First-principles data

r²SCAN+rVV10 predicts that Ba2K4GeSb4 [Cc] has a field gradient Vzz (Ge) of -1.99 ×10²¹ V/m², a field gradient's asymmetry (Ge) of 0.65, a quadrupole coupling size (Ge) of 9.42 MHz and a highest NQR line (Ge) of 1.51 MHz.

PET-OMat-S (machine-learned potential) gives ordered Sc0.5In0.5N [P2/m] an energy of formation of -0.82 eV per atom.

HSE gives a C substitutional on P in CuPt-ordered GaAs0.5P0.5 a transition level above valence band (0/-1) of 0.04 eV and a transition level below conduction band (0/-1) of 1.81 eV.

r²SCAN+U predicts that NiBi12O20 [C2] has a mean on site force constant (Bi) of 206 N/m, a mean on site force constant (Ni) of 303 N/m and a mean on site force constant (O) of 139 N/m.

r²SCAN+U gives Co2LiRb3F9 [P-1] a nearest neighbours (Co–F) of 1.93 Å, a nearest neighbours (Li–F) of 2.13 Å and a nearest neighbours (Rb–F) of 2.84 Å.

HSE06+SOC gives conduction electrons in ordered Hg0.25Cd0.75Se [P-43m] a Seebeck coefficient at 900 K (doping 1e+18 per cm³) of -333 μV/K and a Seebeck coefficient at 900 K (doping 1e+19 per cm³) of -158 μV/K.

r²SCAN gives MnFeGe2 [P21] a largest atomic moment of 2.97 μB, a magnetisation of 1.01 T, a size of the spin polarisation at Fermi level of 3 % and a lead of parallel spins over the best other order of 9 meV per magnetic atom.

r²SCAN+rVV10 predicts that Ga5Rh5Sb [P3m1] has an energy of formation of -0.64 eV per atom.

r²SCAN+rVV10 predicts that Na2ReCl6 [R-3] has an electrons per atom (filled shells, Re 5d) of 4.9, a band centre from the valence band top (filled shells, Re 5d) of -3.04 eV, an electrons per atom (filled shells, Cl 3p) of 5.5 and a band centre from the valence band top (filled shells, Cl 3p) of -2.81 eV.

r²SCAN+rVV10 gives Cs3Au2I7 [I4/mmm] a volume of 41.1 Å³ per atom.

r²SCAN+rVV10 gives In2BaSb4 [Pnma] an electron mass (along b) of 0.096 m_e, an electron mass (along c) of 0.53 m_e and an electron mass (along a) of 0.83 m_e.

rev-vdW-DF2 predicts that orthorhombic HfPbO3 [Pbam] has a lattice constant a of 5.862 Å, a lattice constant b of 11.758 Å and a lattice constant c of 8.205 Å. Experimentally, it has a = 5.858, b = 11.722, c = 8.225 Å (diffraction, on the paper's own axes).

r²SCAN predicts that Sc5Ge2 [C2/c] has a density of 4.03 g/cm³.

r²SCAN gives PtCoMnTi [Pmmm] a volume of 13.9 Å³ per atom.

r²SCAN+rVV10 gives AuAgK2Te2 [P-6m2] a vibrational free energy (50 K) of 16 meV/atom, a vibrational free energy (100 K) of 7 meV/atom, a vibrational free energy (200 K) of -26 meV/atom, a vibrational free energy (298 K) of -70 meV/atom, a vibrational free energy (600 K) of -250 meV/atom and a vibrational free energy (1000 K) of -549 meV/atom.

r²SCAN predicts that CaCu4In [F-43m] has a shear modulus of 41.7 GPa, a Young's modulus of 110 GPa, a Poisson ratio of 0.31, a density of 7.32 g/cm³, a hydrostatic bulk modulus of 97.6 GPa and a universal anisotropy index of 0.28.